Task: estimate the DFT (PBEsol) result for HfZrB (space group P2_1/m) (P21/m ordering, 64% unlike pairs).
Answer: formation energy -0.52 eV/atom

Q: What does r2SCAN meta-GGA give for LaAs3 (space group C2/m)?
A: The formation energy is -0.84 eV/atom.

Q: What does r2SCAN meta-GGA give for Li3AuBi (space group R3m)?
A: The formation energy is -0.45 eV/atom.

Task: estimate the r2SCAN meta-GGA result for Ba5AgGa2 (space group I4/mcm).
Answer: formation energy -0.29 eV/atom

Q: What does r2SCAN meta-GGA give for YNbFe4 (space group F-43m)?
A: The formation energy is 0.05 eV/atom.

Q: What does r2SCAN meta-GGA give for a random solid solution of Y1.75Gd0.25O3 (space group Ia-3)?
A: The formation energy is -3.85 eV/atom.

Task: estimate the r2SCAN meta-GGA result for Cu3Ni2AgIn2 (space group R3m).
Answer: formation energy 0.08 eV/atom

Q: What does r2SCAN meta-GGA give for CaYCu10 (space group Pmmm)?
A: The formation energy is -0.15 eV/atom.

Task: estimate the HSE06 hybrid DFT result for YTi2Al4 (space group I4/mmm) (remark: doubtful: it includes the strain energy of another functional's geometry).
Answer: formation energy -0.48 eV/atom

Task: estimate the DFT (PBEsol) result for Cs2AuBr (space group R-3m).
Answer: formation energy -1.01 eV/atom

Q: What does r²SCAN+rVV10 give for Sm3WO6(BO3) (space group P63)?
A: The formation energy is -3.36 eV/atom.

Task: estimate the r2SCAN meta-GGA result for Ti5Ge3 (space group P6_3/mcm).
Answer: formation energy -0.75 eV/atom
When it is measured, the formation enthalpy is -558 kJ/mol, or -0.723 eV per atom (by the third law with an estimated entropy, at 298 K, by Knudsen effusion mass spectrometry).

Task: estimate the r²SCAN+rVV10 result for Ba8AsP3Cl4 (space group R-3m).
Answer: formation energy -2.00 eV/atom

Q: What does r2SCAN meta-GGA give for Sc2Co4H (space group R3m)?
A: The formation energy is -0.23 eV/atom.

Q: What does rSCAN give for Mo2GaC MAX phase (remark: doubtful: it includes the strain energy of another functional's geometry)?
A: The formation energy is -0.20 eV/atom.

Q: What does AM05 give for NaAuGeSe2 (space group P2/c) (remark: doubtful: it includes the strain energy of another functional's geometry)?
A: The formation energy is -0.37 eV/atom.

Q: What does r²SCAN+rVV10 give for Ba2IrGa (space group R3m)?
A: The formation energy is -0.43 eV/atom.

Q: What does rVV10 give for BiGeTe3 (space group P-31m)?
A: The formation energy is -0.14 eV/atom.

Q: What does r2SCAN meta-GGA give for Ti5Bi2 (space group C2/m)?
A: The formation energy is -0.17 eV/atom.

Q: What does HSE06 hybrid DFT give for Ti2Cd (space group I4/mmm)?
A: The formation energy is -0.09 eV/atom.

Q: What does r2SCAN meta-GGA give for Mn4Pd3Pt (space group P4/mmm) (remark: not the ground state)?
A: The formation energy is -0.54 eV/atom.

Task: estimate the r2SCAN meta-GGA result for RbBa4O4 (space group I4/m).
Answer: formation energy -2.34 eV/atom

Q: What does HSE06 hybrid DFT give for germanium diselenide (space group I-42d)?
A: The formation energy is -0.31 eV/atom.
Experiment gives GeSe2 (phase not stated) a formation enthalpy of -90 kJ/mol (298 K).

Task: estimate the r2SCAN meta-GGA result for ZrAsTe (space group C2/m).
Answer: formation energy -0.74 eV/atom